Sc4Ag3Rh (Im-3m) by DFT-PBEsol → v_L (polycrystal) 4.803 km s⁻¹, polycrystalline shear wave velocity 2.383 km s⁻¹, elastic-constant Debye temperature T_D 301.2 K
Ti3Sb (Pm-3n) by PET-OMAD-S (machine-learned potential) → v_L (polycrystal) 4.959 km s⁻¹, polycrystalline shear wave velocity 2.357 km s⁻¹, elastic-constant Debye temperature T_D 306.4 K [experiment: Debye temperature 251 K (polycrystal, calorimetric, T³ term of the low-temperature heat capacity)]
B2AsSb (#160), uniaxial strain ε = +1.5% along [0001] by DFT-PBEsol → v_L (polycrystal) 6.577 km s⁻¹, polycrystalline shear wave velocity 4.184 km s⁻¹, elastic-constant Debye temperature T_D 544.3 K
RuIr intermetallic (#123) by DFT-PBEsol → v_L (polycrystal) 6.293 km s⁻¹, polycrystalline shear wave velocity 3.742 km s⁻¹, elastic-constant Debye temperature T_D 515.7 K